We ran DFT-PBEsol on GaB2NAs2 (space group #156) (under an applied pressure of 6 GPa) (remark: without LO-TO splitting) and found that its top zone-centre optical mode is 937 cm⁻¹.

When C10H24N2NiO6 (space group C2) (at 2 GPa) is calculated with rVV10 (remark: without LO-TO splitting), the top zone-centre optical mode is 3412 cm⁻¹.

When Mo2IrCuAl2 (space group #22) is calculated with PET-OMAD-S (machine-learned potential) (remark: without LO-TO splitting), the top zone-centre optical mode is 383 cm⁻¹.

When zinc telluride (space group #216) is calculated with vdW-DF2 (remark: without LO-TO splitting), the top zone-centre optical mode is 148 cm⁻¹. Experiment gives it a highest zone-centre phonon of 177 cm⁻¹ (zinc blende, single crystal, 300 K, off-resonance Raman).

When Sc2ZrGaC (space group #123) is calculated with DFT-PBEsol (remark: without LO-TO splitting), the top zone-centre optical mode is 593 cm⁻¹.

We ran HSE06+D3(BJ) on beta-zirconium nitride bromide (remark: without LO-TO splitting) and found that its top zone-centre optical mode is 639 cm⁻¹.

When dicesium uranium hexachloride (space group #164) is calculated with r2SCAN+U (remark: without LO-TO splitting), the top zone-centre optical mode is 301 cm⁻¹. Experimentally, it has a highest zone-centre phonon of 311 cm⁻¹ (single crystal, Raman).

We ran DFT-r2SCAN on K2Sn2Si2O7 (space group #164) (remark: without LO-TO splitting) and found that its top zone-centre optical mode is 1065 cm⁻¹.

We ran DFT-PBEsol on HfTaB4 (space group #191) (remark: without LO-TO splitting) and found that its top zone-centre optical mode is 807 cm⁻¹.

When PbFI (space group P4/nmm) is calculated with DFT-PBEsol (remark: without LO-TO splitting), the top zone-centre optical mode is 266 cm⁻¹.

We ran optPBE-vdW on CaPtZn2 (space group #123) (remark: without LO-TO splitting) and found that its top zone-centre optical mode is 240 cm⁻¹.

We ran rVV10 on NbWSeTe3 (space group P3m1) (remark: without LO-TO splitting) and found that its top zone-centre optical mode is 262 cm⁻¹.

When Ge2Sn5C (space group #25) is calculated with DFT-r2SCAN (remark: without LO-TO splitting), the top zone-centre optical mode is 538 cm⁻¹.

We ran DFT-HSE06 on YIn2GaN4 (space group #111) (remark: without LO-TO splitting) and found that its top zone-centre optical mode is 637 cm⁻¹.

When GaAlPSb (space group #26) is calculated with SG4 (remark: without LO-TO splitting), the top zone-centre optical mode is 436 cm⁻¹.

When MgZnNiF6 (space group #163) is calculated with r2SCAN+U (remark: without LO-TO splitting), the top zone-centre optical mode is 544 cm⁻¹.

We ran DFT-HSE06 on Sr2Ag (space group #58) (under an applied pressure of 2 GPa) (remark: without LO-TO splitting) and found that its top zone-centre optical mode is 138 cm⁻¹.

We ran DFT-r2SCAN on elemental silicon (space group #12) (remark: without LO-TO splitting) and found that its top zone-centre optical mode is 542 cm⁻¹. Experimentally, Si (diamond cubic, Fd-3m) has a highest zone-centre phonon of 520.4 cm⁻¹ (Raman spectroscopy).

We ran r2SCAN+U on Mg2CoTa2O8 (space group #15) (remark: without LO-TO splitting) and found that its top zone-centre optical mode is 863 cm⁻¹.

When Ti4Pt4In2BiSb (space group I-4) (+4.5% uniaxial strain along [110], other dimensions held) is calculated with DFT-r2SCAN (remark: without LO-TO splitting), the top zone-centre optical mode is 241 cm⁻¹.

We ran DFT-r2SCAN on KSn2(PO4)3 (space group #167) (remark: has imaginary modes; without LO-TO splitting) and found that its top zone-centre optical mode is 1220 cm⁻¹.

We ran DFT-r2SCAN on Mn2Ga5 (space group #127) (remark: without LO-TO splitting) and found that its top zone-centre optical mode is 260 cm⁻¹.

We ran PET-OMat-S (machine-learned potential) on Ag2PtCuAl2 (space group #5) (remark: without LO-TO splitting) and found that its top zone-centre optical mode is 434 cm⁻¹.

We ran DFT-r2SCAN on GaAl2P2As (space group I-4m2) (+4.5% uniaxial strain along [110]) (remark: without LO-TO splitting) and found that its top zone-centre optical mode is 436 cm⁻¹.